At the DFT-r2SCAN level, monoclinic Pr14C14Cl9 (Pc) shows an energy above the hull (EAH) of 0.0 meV/atom, a density of states at the Fermi level of 0.28 per eV per atom, an unenhanced Sommerfeld coefficient γ of 24.4 mJ/(mol K²) and a D_calc of 5.33 g cm⁻³.

According to DFT-r2SCAN, C15 Pd2Sr has an energy above the hull (EAH) of 0.0 meV/atom, an E_coh per atom of 3.99 eV per atom, a density of states at the Fermi level of 0.32 per eV per atom, an unenhanced Sommerfeld coefficient γ of 2.28 mJ/(mol K²) and a D_calc of 8.23 g cm⁻³. Experiment gives it a density of 8.474 g/cm³ (Cu2Mg type (C15)).

According to PET-OMAD-S (machine-learned potential), tetragonal Al2Ru (I4/mmm) has a lowest ω_opt(Γ) (< 0 if imaginary) of 235.4 cm-1, a mean coefficient of linear thermal expansion at T = 300 K of 8.956 ppm/°C, an in-plane (⊥ c) coefficient of linear thermal expansion at 300 K of 6.363 ppm/°C, a linear expansion coefficient α∥c at 300 K of 14.14 ppm/°C, a Gruneisen gamma at 300 K of 1.690 and an isobaric heat capacity Cp at T = 300 K of 65.94 J/(mol K). Experiment gives Al2Ru (orthorhombic TiSi2 type, Fddd) a heat capacity of 62.01 J/(mol K) (ceramic, 300 K, laser flash).

According to DFT-r2SCAN, triclinic Au4Ge2Bi3 (P-1) has an energy above the hull (EAH) of 77 meV/atom, an E_coh per atom of 3.08 eV per atom, a density of states at the Fermi level of 0.38 per eV per atom, an unenhanced Sommerfeld coefficient γ of 8.10 mJ/(mol K²), a D_calc of 12.57 g cm⁻³ and a formation enthalpy with spin-orbit coupling of 0.091 eV per atom.

At the DFT-r2SCAN level, monoclinic Zn2PtLa2 (C2/m) shows an energy above the hull (EAH) of 54 meV/atom, an E_coh per atom of 3.99 eV per atom, a density of states at the Fermi level of 0.84 per eV per atom, an unenhanced Sommerfeld coefficient γ of 9.85 mJ/(mol K²), a D_calc of 8.12 g cm⁻³ and a formation enthalpy with spin-orbit coupling of -0.688 eV per atom.

According to PBEsol+DMFT, tetragonal Cu2Lu2S5 (P42/m) (lattice fixed to that of La2Cu2S5) has a linear specific heat coefficient γ of 8.568 mJ/(mol K²).

At the DFT-r2SCAN level, monoclinic Al2Au8Cu3 (C2/m) shows an energy above the hull (EAH) of 59 meV/atom, an E_coh per atom of 3.68 eV per atom, a density of states at the Fermi level of 0.33 per eV per atom, an unenhanced Sommerfeld coefficient γ of 10.1 mJ/(mol K²), a D_calc of 13.9 g cm⁻³ and a formation enthalpy with spin-orbit coupling of -0.133 eV per atom.

According to DFT-r2SCAN, CuAl2-type Ta2Ni (I4/mcm) has a S_vib(50 K) of 9.9 J/(mol K), a S_vib(100 K) of 34.8 J/(mol K), a S_vib(200 K) of 75.6 J/(mol K), a S_vib(298 K) of 102.9 J/(mol K), a S_vib(600 K) of 153.6 J/(mol K) and a S_vib(1000 K) of 191.4 J/(mol K).

At the DFT-r2SCAN level, orthorhombic Ir3RhFe2 (Cmcm) shows an energy above the hull (EAH) of 38 meV/atom, an E_coh per atom of 6.14 eV per atom, a density of states at the Fermi level of 0.59 per eV per atom, an unenhanced Sommerfeld coefficient γ of 8.40 mJ/(mol K²), a D_calc of 16.13 g cm⁻³ and a formation enthalpy with spin-orbit coupling of -0.124 eV per atom.

At the PBEsol+DMFT level, tetragonal Zn2Rh4Sc2B (I4/mmm) shows a linear specific heat coefficient γ of 8.865 mJ/(mol K²).

At the PBEsol+DMFT level, tetragonal IrMo2Si3 (P4/mmm) ((110)-plane biaxial strain: +1%) shows a linear specific heat coefficient γ of 10.296 mJ/(mol K²).

At the DFT-r2SCAN level, Pb-substituted PdSn2 (6 of 16 Sn sites) shows a relative formation volume ΔVf/V_elements of -5.77 %, a formation energy of -0.346 eV/atom and an energy above competing phases of 0.046 eV/atom.

According to DFT-r2SCAN, monoclinic Pd16B3 (C2/c) has an energy above the hull (EAH) of 0.0 meV/atom, an E_coh per atom of 4.65 eV per atom, a density of states at the Fermi level of 0.33 per eV per atom, an unenhanced Sommerfeld coefficient γ of 14.8 mJ/(mol K²) and a D_calc of 10.91 g cm⁻³.

According to PBEsol+DMFT, tetragonal Ni5Pt (P4/mmm) has a linear specific heat coefficient γ of 101.40 mJ/(mol K²).

According to DFT-r2SCAN, monoclinic W2V3Nb2 (C2/m) has an energy above the hull (EAH) of 87 meV/atom, an E_coh per atom of 6.12 eV per atom, a density of states at the Fermi level of 1.10 per eV per atom, an unenhanced Sommerfeld coefficient γ of 18.06 mJ/(mol K²), a D_calc of 10.9 g cm⁻³ and a formation enthalpy with spin-orbit coupling of 0.006 eV per atom.

According to DFT-r2SCAN, tetragonal Sn2MgLa (I-42m) has an energy above the hull (EAH) of 11 meV/atom, an E_coh per atom of 3.67 eV per atom, a density of states at the Fermi level of 0.16 per eV per atom, an unenhanced Sommerfeld coefficient γ of 1.56 mJ/(mol K²), a D_calc of 6.05 g cm⁻³ and a formation enthalpy with spin-orbit coupling of -0.628 eV per atom.